DFT results

formula	space group	case	functional	volume [Å³/atom]	experiment
trigonal GeSi$_{10}$C$_{5}$	P3m1	pressure: 16 GPa	DFT-r2SCAN	11.5	-
chalcopyrite BeSiN$_{2}$	-	-	GAM	8.6	BeSiN2 (Pna21): volume = 8.36 Å³/atom (diffraction)
orthorhombic Ti$_{2}$HfZr$_{3}$Ge$_{2}$Si	Amm2	-	rMS-RPBEl	18.6	-
orthorhombic SnZn$_{3}$K$_{2}$P$_{4}$	C222	-	r²SCAN+rVV10	22.7	-
orthorhombic CuPd$_{2}$Hf	Pmmn	-	BEEF-vdW	15.9	-
LaCoAl4	Pmma	-	DFT-r2SCAN	18.1	volume = 18.40 Å³/atom (diffraction)
Mn7O8(PO4)	I41/acd	-	r²SCAN+U	10.7	-
orthorhombic Mg$_{2}$RaSeS$_{2}$	Immm	-	DFT-HSE06	24.9	-
rhombohedral Co$_{3}$RuGeSi$_{3}$	R3	under biaxial strain of -3% in the (0001) plane	PET-OMat-S (machine-learned potential)	11.5	-
Mg4CuZn	I422	-	DFT (LDA)	18.1	-
Ca2Ag2SiO5	C2/m	-	DFT-r2SCAN	14.8	-
tetragonal MoFe$_{3}$Sr$_{4}$O$_{12}$	P4/mmm	-	r²SCAN+U	12.1	-